Crystal; Space group; System; Theory; Remark; Result; lab value
Ga2Ta4CN; P-3m1; -; r²SCAN; -; "interband part of Im ε(ω) at a photon energy of 3 eV 21; interband part of Im ε(ω) at a photon energy of 5 eV 8.7"; -
Cs2S3; Cmc21; -; r2SCAN+rVV10; -; cell volume per atom 33.4 Å³ per atom; volume = 34.21 Å³/atom (diffraction)
RuO2; P42/mnm; P substituting for Ru, 1 in 8; HSE06; -; mean density of states in a window of roughly ±0.4 eV centred on EF 0.271 states/eV per atom; -
Fe2Cu2Sr3O5Se2; I4/mmm; -; r²SCAN; -; mean Fe spin magnetic moment including the spin polarization it induces 4.7 Bohr magnetons; -
half-Heusler SnAuEr; -; -; r²SCAN; -; average electronic contribution to the dielectric constant 19.33; -
ordered GeSe0.75S0.25; P-1; S-on-Se antisite defect, most favourable growth environment for this defect, position 2i, (x, y, z) = (0.3, 0.81, 0.85); r2SCAN+rVV10 with HSE06 band edges; -; E_f(q = 0, EF = E_VBM) 0.00 eV; -
Sc5Ge2Bi; I4/mcm; -; r²SCAN; -; density of states at the Fermi energy including spin-orbit interaction 0.69 per eV per atom; -
Pd6ScY; P4/mmm; -; r²SCAN; -; "abs. cross section per particle volume (small sphere in water, 400–700 nm) 8.3 μm²/μm³; abs. cross section per particle volume (small sphere in water, 700–1350 nm) 5.6 μm²/μm³"; -
C3H4KN7O; P21; -; r2SCAN+rVV10; -; C46 4.3 GPa; -
Cu8Zn2Ga; C2/m; -; r²SCAN; -; "G 44.7 GPa; E 122 GPa; Poisson coefficient 0.36; ρ 8.88 g/cm³; bulk modulus (K) 147 GPa; universal anisotropy 4.0"; -
PrMg(100) [Pm-3m] deposited on Al5C3N(0001) [P63/mmc]; -; -; r2SCAN+rVV10; this method failed a lab check: work of separation; ideal work of separation 1.15 J/m²; -
Zn12Ni5Sr2; R-3m; -; r²SCAN; -; (ρλ)_max (worst transport axis) 22.3 ×10⁻¹⁶ Ω m²; -
Mg2Pd3Sb; P-3m1; -; r²SCAN; -; "C11 181 GPa; C12 84.9 GPa; C13 74.8 GPa; C33 200 GPa; C44 30.9 GPa; C14 -22.0 GPa"; -
Zr2PrF11; Ibam; -; r²SCAN; -; "average vibrational frequency of the praseodymium atoms 154 1/cm; average vibrational frequency of the zirconium atoms 261 1/cm; average vibrational frequency of the fluorine atoms 284 1/cm"; -
Y4GeTe2S; P2/m; -; r2SCAN+rVV10; metallic, and in good metals electrons carry most of the heat; "B/G 1.56; longitudinal wave speed cL 4.89 km s⁻¹; sound velocity vT (shear mode) 2.87 km s⁻¹; Debye sound velocity vD 3.18 km s⁻¹; Debye characteristic temperature 320 K; glass limit of κ_lat 0.67 W m-1 K-1"; -
FeLa6Te2; P-62m; -; r2SCAN+rVV10; -; ρ 6.86 g/cm³; -
SnBa4Te5; I4; -; r2SCAN+rVV10; -; electron effective mass 0.43 m_0; -
Ti3MnFe2; P4/mmm; at 4 GPa; r²SCAN; -; "mean density of states in a window of roughly ±0.2 eV centred on EF 0.408 states/eV per atom; spin polarization P close to the Fermi level -53.34 %; max. atomic spin moment ms 1.247 Bohr magnetons"; -
Ge2SiS4; P21/c; Si self-interstitial, defect formation energy minimized over growth conditions; r2SCAN+rVV10 with HSE06 band edges; further charges may be stable; midgap formation energy 2.53 eV; -
P63/mmc Cr2AlC(0001) on R3m Sb2TeSe2(0001); -; -; r2SCAN+rVV10; -; d_min (film–substrate) 2.57 angstrom; -
Rh3Sn2Sb; P-62m; -; r²SCAN; -; calculated band gap 0.00 eV; -
LaMg2Ag3; P4/mmm; -; r²SCAN; -; "hyperbolic bandwidth 0.00 eV; average interband dielectric loss factor ε″ over the 800–2500 nm band 41"; -
Zn2Ba3Ge3; Cmcm; -; r²SCAN; -; calculated band gap 0.00 eV; -
LaCuO3; R-3c; -; r2SCAN+U; without scattering by spins; "BTE-calculated LTC along the a axis at 300 K using r2SCAN+U 2.82 W m-1 K-1; b-axis κL at 300 K from the phonon BTE with r2SCAN+U 2.82 W m-1 K-1; c-axis lattice thermal conductivity at 300 K from the Boltzmann transport equation with r2SCAN+U 3.75 W m-1 K-1; maximum directional κL at 300 K from the r2SCAN+U phonon Boltzmann transport equation 3.75 W m-1 K-1; κl,avg (300 K, isotopically pure, BTE, r²SCAN+U) 3.14 W m-1 K-1"; -